Calculated properties

FrBaPSe4 (space group #11) | r2SCAN+rVV10 | Vzz(Fr): -16.1 ×10²¹ V/m² | francium electric field gradient (EFG) asymmetry parameter: 0.56 | Vzz(Ba): -6.16 ×10²¹ V/m² | barium electric field gradient (EFG) asymmetry parameter: 0.50 | size of the Ba NMR quadrupolar coupling CQ: 35.2 MHz | highest Ba NQR frequency: 18.3 MHz
AgScSe2 (space group #164) | HSE06 hybrid DFT | calculated band gap: 1.6 eV
vanadium-gallium (space group #63) | r2SCAN meta-GGA | Bader volume averaged over V sites: 12.4 Å³ | Bader volume averaged over Ga sites: 17.2 Å³
Y4C5 (space group #55), (0 1 0) face, terminated by C over Y, C and C | r2SCAN meta-GGA | vacuum work function: 2.9 eV
silver thioaluminate (space group #160) | r2SCAN+SOC | electronic band gap at the r2SCAN+SOC level: 2.16 eV [expt.: AgAlS2 (I-42d): band gap 3.13 eV (single crystal, room-temperature gap)]
HfAg (space group #129) | HSE06 hybrid DFT | calculated band gap: 0.0 eV
BaSr2Zn2Ge2 (space group #166) | r2SCAN+rVV10 | small-sphere absorption in water over the 400–700 nm range: 21 μm²/μm³ | small-sphere absorption in water over the 700–1350 nm range: 5.7 μm²/μm³
Y2PtZn16 (space group #160) | r2SCAN meta-GGA | PDOS(EF) of yttrium 4d orbitals per eV per atom of Y: 0.98 | PDOS(EF) of platinum 5d orbitals per eV per atom of Pt: 0.22 | PDOS(EF) of zinc 3d orbitals per eV per atom of Zn: 0.008
baria (space group #194) | r2SCAN+rVV10 | conduction-band effective mass: 0.42 m_e [expt.: BaO (phase not stated): electron mass 0.59 m_e (600 K, Hall mobility)]
La6Mg3Zn (space group P21/m) | r2SCAN meta-GGA | number of 5d electrons per lanthanum atom in filled states: 2.6 | normalized first moment of the occupied La 5d projected density of states about EF: -1.05 eV | number of 4f electrons per lanthanum atom in filled states: 0.1 | normalized first moment of the occupied La 4f projected density of states about EF: -0.64 eV | number of 3d electrons per zinc atom in filled states: 9.9 | normalized first moment of the occupied Zn 3d projected density of states about EF: -7.10 eV
Na2BiSbO4 (space group #5), chlorine substitutional on oxygen (ClO) (3-fold site), sublattice concentration 1/16 | r2SCAN meta-GGA | ⟨dNN⟩ (dopant site, 3-fold coordination): 2.703 angstrom | lattice volume change on a per-atom basis: 5.738 %
Rb2PtCl6(111) contacted by Ag(100), fit 2 | r2SCAN+rVV10 with HSE06 band edges (remark: this method failed a lab check: a barrier's change between two metals on one substrate) | Schottky barrier height for electrons: 0.569 eV | Schottky barrier height for holes: 2.45 eV
TiV5Ga2 (space group P-4m2) | r2SCAN meta-GGA | reflectance (λ = 450 nm): 56 % | reflectance (λ = 550 nm): 57 % | reflectance (λ = 633 nm): 55 % | reflectance (λ = 650 nm): 55 %
carbon (space group #12), +0.5% [100] uniaxial strain | mBJ | conduction-band effective mass: 0.46 m_e [expt.: unstrained C (diamond, Fd-3m): electron mass 0.386 m_e (single crystal, conductivity, time-resolved cyclotron resonance)]
C14H8ClCrHgNO3 (space group #4) | r2SCAN+rVV10 | energy above hull (E_hull): 365 meV per atom | cohesive energy per atom: 5.20 eV atom⁻¹ | volumetric mass density: 2.58 g/cm³ | formation energy E_f calculated with spin–orbit coupling (SOC): -0.178 eV atom⁻¹
hafnium oxysulfide (space group #198), fluorine substitutional on oxygen (FO), growth conditions giving the lowest defect formation energy | r2SCAN with HSE06 band edges (remark: further charges may be stable) | formation energy (charge +1, Fermi level at VBM): -2.18 eV | formation energy (charge 0, Fermi level at VBM): 1.77 eV
rock-salt calcium monoselenide (space group #225), evaluated at temperature T = 300 K | r2SCAN+rVV10 | wavenumber below which vibrational modes carry 50% of the heat current: 87 cm^-1 | wavenumber below which vibrational modes carry 90% of the heat current: 137 cm^-1
CaNi4C (space group P6/mmm) | r2SCAN meta-GGA | PDOS(EF) of calcium 3d orbitals per eV per atom of Ca: 0.14 | PDOS(EF) of nickel 3d orbitals per eV per atom of Ni: 0.68 | PDOS(EF) of carbon 2p orbitals per eV per atom of C: 0.35
NaYSi2O6 (space group C2/c) | r2SCAN meta-GGA | electron effective mass mn* (density of states): 0.49 m_e | effective conduction band density of states (300 K): 8.6e+18 cm⁻³ | energy separation between the two lowest conduction bands: 0.42 eV | hole effective mass: 5.5 m_e | hole density-of-states effective mass: 11 m_e | effective valence band density of states (300 K): 8.9e+20 cm⁻³
Cu2MgO4 (space group #156) | HSE06 hybrid DFT | calculated single-spin-channel band gap: 1.73 eV
SrTeO4 (space group Pbcn) | r2SCAN meta-GGA | dE_g/dP: 43.7 meV/GPa | calculated slope of Eg versus the natural logarithm of volume: -3.61 eV | calculated volume deformation potential of the minimum direct band gap: -3.51 eV | bulk modulus under hydrostatic loading: 82.6 GPa
Rb2KAsF6 (space group Fm-3m) | r2SCAN meta-GGA | energy separation between the two highest valence bands: 2.91 eV
VMn2Al3 (space group #99) | r2SCAN meta-GGA | PDOS(EF) of vanadium 3d orbitals per eV per atom of V: 0.45 | PDOS(EF) of manganese 3d orbitals per eV per atom of Mn: 0.49 | PDOS(EF) of aluminum 3p orbitals per eV per atom of Al: 0.18
HgIn3Br3 (space group #148) | r2SCAN+rVV10 | energy above hull (E_hull): 60 meV per atom | cohesive energy per atom: 2.45 eV atom⁻¹ | volumetric mass density: 5.73 g/cm³ | formation energy E_f calculated with spin–orbit coupling (SOC): -0.564 eV atom⁻¹
BaPt2AsSb (space group #11) | DFT (PBEsol) (remark: doubtful) | electronic density of states near the Fermi level (within about 0.2 eV): 0.483 states/eV per atom
Ca3In2As4 (space group #58), evaluated at temperature T = 300 K | r2SCAN+rVV10 | median free path of the heat carriers: 23 nm | median speed of heat-carrying phonons: 2.3 km s⁻¹ | τ_median of heat-conducting phonons: 9.3 ps
LiFeHfSnO6 (space group #146), at the lattice parameters of LiFeHfTiO6 | HSEsol | largest atomic spin magnetic moment: 4.225 Bohr magnetons
1T-Gd2CCl2 | r2SCAN+rVV10 | bulk modulus divided by modulus of rigidity: 1.74 | longitudinal sound velocity vL: 3.47 km s⁻¹ | transverse sound velocity: 1.98 km s⁻¹ | average acoustic velocity: 2.20 km s⁻¹ | Debye temperature θD: 232 K | minimum phonon thermal conductivity: 0.52 W/m-K
Pd3Se4 (space group #227) | r2SCAN meta-GGA | unscreened free-electron (Drude) plasma energy: 2.82 eV | lowest plasmon energy: 5.49 eV | Q_LSP (−ε′/ε″) at 633 nm: 0.28 | solar absorptance of an opaque sample: 41 % | fraction of daylight transmitted by a 10-nm-thick film: 28 % | mean imaginary part of the interband dielectric function from 800 to 2500 nm: 36
Ag3PS4 (space group Pmn21), interstitial Li, in the growth that favours it most | r2SCAN with HSE06 band edges (remark: further charges may be stable) | formation energy (charge +1, Fermi level at VBM): -0.11 eV
Ir3ZnIn2 (space group #123) | r2SCAN meta-GGA | number of 5p electrons per indium atom in filled states: 2.2 | normalized first moment of the occupied In 5p projected density of states about EF: -4.72 eV
C14H10CdN6S2 (space group #2) | r2SCAN+rVV10 | energy above hull (E_hull): 279 meV per atom | cohesive energy per atom: 5.01 eV atom⁻¹ | volumetric mass density: 1.93 g/cm³